Calculated properties

formula & space group & case & experimental value & functional & remark & E$_{form}$ [eV/atom] \\
\hline
LuPdSi & P6$_3$/mmc, #194 & - & - & HSE06 & doubtful: it includes the strain energy of another functional's geometry & -1.03 \\
Ca$_4$Ir$_2$Pt$_2$C$_3$N & Fmmm, #69 & - & - & r2SCAN & - & -0.48 \\
ZrTi$_3$Zn$_4$ & P4/mmm, #123 & - & - & r2SCAN & - & -0.24 \\
KPtSn$_2$ & Cmcm, #63 & - & - & r2SCAN & - & -0.48 \\
Ti$_2$Zn$_2$NiCuAl$_2$ & P-4m2, #115 & - & - & SevenNet-l3i5 (machine-learned potential) & - & -0.31 \\
Sc$_4$Y$_4$As$_4$BiSb$_3$ & R3m, #160 & - & - & SCAN+rVV10 & doubtful: it includes the strain energy of another functional's geometry & -1.36 \\
CuMn$_2$GeS$_4$ & I-42m, #121 & - & - & r2SCAN & - & -0.65 \\
CuAl0.357B0.643Se2 & I-42d & random alloy & - & r2SCAN & - & -0.36 \\
Mn$_2$Al$_3$Ga$_3$ & C222, #21 & - & - & PET-OMat-S (machine-learned potential) & - & -0.14 \\
CuFeO2 & P42/mmc & - & CuFeO2 (R-3m): formation enthalpy -512.9 kJ/mol (298 K, Kubaschewski's thermochemical tables) & HSE06 & - & -1.22 \\
MgAuO2 & Cmmm & - & - & SevenNet-0 (machine-learned potential) & - & -1.39 \\
Ta2PdAuAl2 & C2/m & - & - & PBEsol & - & -0.38 \\
Hf$_4$InGe$_7$ & I-4m2, #119 & - & - & r2SCAN & - & -0.44 \\
Zr$_2$As & Pnma, #62 & - & - & r2SCAN & - & -1.04 \\
double perovskite Cs$_2$BiCuCl$_6$ & - & - & - & HSEsol & - & -1.46 \\
Ag$_2$BeSiO$_4$ & I-4, #82 & - & - & r2SCAN & - & -1.94 \\